Computed values

Q: What does HISS give for triclinic ordered Zr$_{0.5}$Ti$_{0.5}$Se$_{2}$ [P$\bar{1}$]?
A: The average volume per atom is 22.5 Å3/atom.
In the lab, Zr0.5Ti0.5Se2 (P2/m) shows a volume of 23.13 Å³/atom (diffraction).

Q: What does r2SCAN+rVV10 give for tetragonal Cr$_{3}$Mn$_{2}$(215) surface [I4/mmm]?
A: The surface energy per unit area is 2.36 J m⁻².

Task: estimate the DFT (r2SCAN) result for trigonal ordered In$_{0.75}$Al$_{0.25}$P$_{0.25}$As$_{0.75}$ [P3m1].
Answer: lowest zone-center optical phonon frequency (negative if imaginary) 38.37 cm^-1, orientation-averaged phonon thermal conductivity at 300 K 16.67 W/m-K, phonon thermal conductivity κ$_{ph}$ in the plane normal to c at 300 K 18.40 W/m-K, c-axis component of the lattice thermal conductivity tensor at 300 K 13.20 W/m-K and isotopically pure lattice thermal conductivity κ$_{pure}$ at 300 K, averaged over x, y and z 16.70 W/m-K

Q: What does r2SCAN+rVV10 give for monoclinic Na$_{2}$Y$_{2}$HfSe$_{6}$ [C2/m]?
A: The electron density-of-states effective mass is 1.2 m_0, the conduction-band effective DOS at 300 K is 3.3e+19 per cm³, the splitting between the lowest and second-lowest conduction bands is 0.27 eV, the hole effective mass m$_{p}$* is 0.65 m_0, the hole DOS mass m$_{dh}$ is 1.2 m_0 and the valence band effective density of states N$_{v}$ at 300 K is 3.3e+19 per cm³.

Task: estimate the DFT (r2SCAN) result for monoclinic Y$_{4}$Zn$_{2}$In$_{5}$ [P2/m].
Answer: unscreened plasma frequency 3.74 eV, v$_{F}$,rms 4.60 ×10⁵ m/s, ρ·λ 17.2 ×10⁻¹⁶ Ω m², minimum unscreened plasma frequency 2.72 eV, maximum plasma frequency 4.81 eV and product of bulk resistivity and mean free path (ρ$_{0λ}$) along the optimal axis 10.8 ×10⁻¹⁶ Ω m²

Task: estimate the r2SCAN+U result for Li3Ni2F7 [Cmc21].
Answer: shortest Li–F bond length 1.90 Å and shortest Ni–F bond length 1.98 Å

Q: What does r2SCAN+rVV10 give for triclinic C$_{6}$H$_{22}$CuN$_{4}$O$_{8}$ [P$\bar{1}$]?
A: The E_above_hull is 83 meV/atom, the cohesive energy E$_{c}$ is 4.15 eV per atom and the mass per unit volume is 1.85 g/cc.

Task: estimate the PET-MAD-S 1.6 (machine-learned potential) result for K2InLiTeSe [I212121].
Answer: lowest zone-center optical phonon frequency (negative if imaginary) -112.5 cm^-1

Task: estimate the DFT (LDA) result for hexagonal ordered Hg$_{0.5}$Zn$_{0.5}$S [P6$_{3}$mc] (remark: without LO-TO splitting).
Answer: ω$_{max}$(Γ) 344 cm^-1

Task: estimate the hybrid DFT (HSE06) result for monoclinic CaNiSiO$_{4}$·H$_{2}$O [Cc].
Answer: magnitude of the largest Ni magnetic moment within atomic spheres 1.67 Bohr magnetons

Task: estimate the DFT (r2SCAN) result for tetragonal Y$_{2}$Ir$_{4}$AlSn$_{3}$ [P$\bar{4}$m2].
Answer: Y 4d partial density of states at the Fermi level per eV per Y atom 0.86, Ir 5d partial density of states at the Fermi level per eV per Ir atom 0.52, Al 3p partial density of states at the Fermi level per eV per Al atom 0.58, Sn 5s partial density of states at the Fermi level per eV per Sn atom 0.037 and Sn 5p partial density of states at the Fermi level per eV per Sn atom 0.40

Q: What does r2SCAN+rVV10 give for the (101) surface of Ba2GeS4 [Pnma] (ending in 2 S over Ba, S and Ge, from the bulk band edges)?
A: The VBM depth below vacuum is 5.13 eV.

Q: What does DFT (r2SCAN) give for tetragonal Nb$_{3}$Mn$_{4}$Al [P4/mmm]?
A: The largest spin magnetic moment in an atom-centered sphere is 3.41 Bohr magnetons.

Q: What does DFT (r2SCAN) give for cubic AlNpF$_{6}$ [Fm$\bar{3}$m]?
A: The average volume per atom is 17.5 Å3/atom.

Task: estimate the DFT-PBEsol result for orthorhombic Ag$_{4}$ZnCuAl$_{2}$ [Cmmm].
Answer: formation energy from the elements -0.08 eV per atom

Task: estimate the r2SCAN + SOC result for electron transport in tetragonal La$_{2}$BiN [P4/nmm] (remark: The undoped crystal's own electrons and holes change the coefficient by 10 μV/K or more up to 10²⁰ per cm³ at 300 K, up to 10²⁰ at 600 K and up to 10²⁰ at 900 K, and the second set's often at heavier doping and lower temperature too. Those values, of which some even have their sign reversed, hang on the overlap, and on giving electrons and holes the same relaxation time. r2SCAN can close a real gap).
Answer: highest power factor normalised by the relaxation time at 300 K 3.1 ×10¹⁰ W/(m K² s), highest power factor normalised by the relaxation time at 600 K 9.2 ×10¹⁰ W/(m K² s) and highest power factor normalised by the relaxation time at 900 K 18 ×10¹⁰ W/(m K² s)